{"compound": "rhombohedral YNiPd2Ga4", "space_group": "R-3m", "method": "DFT-r2SCAN", "plasma energy [eV]": 5.22, "vF,rms [×10⁵ m/s]": 6.56, "ρ0 × λ [×10⁻¹⁶ Ω m²]": 12.6, "plasma frequency along the direction where it is lowest [eV]": 3.28, "maximum plasma frequency [eV]": 5.95, "ρλ product along the best axis [×10⁻¹⁶ Ω m²]": 9.93}
{"compound": "tetragonal Ti4IrAg", "space_group": "P4/mmm", "method": "MACE-MPA-0 (machine-learned potential)", "formation enthalpy [eV per atom]": -0.37}
{"compound": "PbSb2O6-type CaSb2O6", "space_group": "P-31m", "system": "O vacancy", "method": "DFT-HSE06", "remark": "further charges may be stable", "ε(2+/0) − Ev [eV]": 2.55, "Ec − ε(2+/0) [eV]": 2.24, "ε(0/-) − Ev [eV]": 4.52, "Ec − ε(0/-) [eV]": 0.27}
{"compound": "SnSi7", "space_group": "Cm", "system": "+0.8% biaxial strain in the (001) plane", "method": "GFN1-xTB (tight binding)", "softest optical mode frequency at q = 0 (negative if unstable) [1/cm]": 58.43}
{"compound": "SnSe", "space_group": "P21/m", "system": "-2% uniaxial strain along [100]", "expt.": "unstrained SnSe (Fm-3m): volume 27.27 Å³/atom (diffraction)", "method": "rVV10", "average volume per atom [Å³ per atom]": 28.2}
{"compound": "monoclinic NaCoNi2O6", "space_group": "C2/m", "system": "neutral O vacancy (V_O) (site 2 of 2), 30-atom cell, from the pure elements", "method": "DFT-HSE06", "ΔEf [eV]": 2.22}
{"compound": "carobbiite (potassium fluoride)", "method": "DFT-r2SCAN", "average Bader volume of K [Å³]": 19.5, "average Bader volume of F [Å³]": 18.1}
{"compound": "tetragonal Y3Si6N11", "space_group": "P4bm", "method": "r2SCAN shifted to the HSE06 gap", "zero-frequency electronic refractive index": 2.14, "clamped-ion dielectric permittivity ε(∞)": 4.56, "589 nm refractive index": 2.19, "long-wavelength birefringence": 0.040, "Δn at 589 nm": 0.043, "Abbe no.": 32}
{"compound": "monoclinic La2GaGe6", "space_group": "C2/m", "method": "DFT-r2SCAN", "principal EFG component Vzz at the La site [×10²¹ V/m²]": -4.30, "La quadrupolar asymmetry parameter ηQ": 0.95, "magnitude of the La quadrupole coupling constant [MHz]": 21.4, "highest NQR transition frequency for La [MHz]": 4.15, "principal EFG component Vzz at the Ga site [×10²¹ V/m²]": -3.97, "Ga quadrupolar asymmetry parameter ηQ": 0.31}
{"compound": "monoclinic Y3GeTe2", "space_group": "C2/c", "method": "r2SCAN+rVV10", "N(EF) including spin-orbit coupling [per eV per atom]": 0.31}
{"compound": "hexagonal Rb2S2 (rubidium disulfide)", "space_group": "P-62m", "method": "r2SCAN+rVV10", "elastic tensor component C11 [GPa]": 32.4, "elastic tensor component C12 [GPa]": 18.8, "elastic tensor component C13 [GPa]": 14.3, "elastic tensor component C33 [GPa]": 22.1, "elastic tensor component C44 [GPa]": 11.7}
{"compound": "orthorhombic LaMgZn10", "space_group": "Pmmm", "method": "DFT-r2SCAN", "ε2 at 0.5 eV excluding the intraband (Drude) term": 61, "ε2 at 0.75 eV excluding the intraband (Drude) term": 48, "ε2 at 1 eV excluding the intraband (Drude) term": 49, "ε2 at 1.25 eV excluding the intraband (Drude) term": 41, "ε2 at 1.5 eV excluding the intraband (Drude) term": 37, "ε2 at 2 eV excluding the intraband (Drude) term": 33}
{"compound": "tetragonal ScRhIrSn", "space_group": "I-4m2", "method": "DFT-r2SCAN", "mean atoms-in-molecules (AIM) charge on Sc [e]": 1.60, "mean atoms-in-molecules (AIM) charge on Rh [e]": -0.81, "mean atoms-in-molecules (AIM) charge on Ir [e]": -1.37, "mean atoms-in-molecules (AIM) charge on Sn [e]": 0.57}
{"compound": "tetragonal AgZn2MnSe4", "space_group": "I-42m", "method": "DFT-r2SCAN", "highest phonon frequency ω_max [1/cm]": 257, "centroid of the phonon DOS [1/cm]": 139, "equivalent Debye temperature for the first phonon frequency moment [K]": 267, "largest frequency gap in the phonon band structure [1/cm]": 17, "ZPVE [meV/atom]": 25.9, "gravimetric heat capacity at constant volume (298 K) [J/g·K]": 0.313}
{"compound": "monoclinic UH2Br2", "space_group": "C2/m", "method": "r2SCAN+rVV10", "magnetic moment per atom [μB/atom]": 0.40}
{"compound": "tetragonal Sr2Pt3AuGa4", "space_group": "P-4m2", "system": "(001) surface, outermost layer half a plane of Sr, subsurface Pt and, on the other side, outermost layer half a plane of Sr, subsurface Ga", "method": "DFT-r2SCAN", "avg. surface energy γs [J/m2]": 1.10, "mean tensile surface stress averaged over in-plane directions [N/m]": 0.6}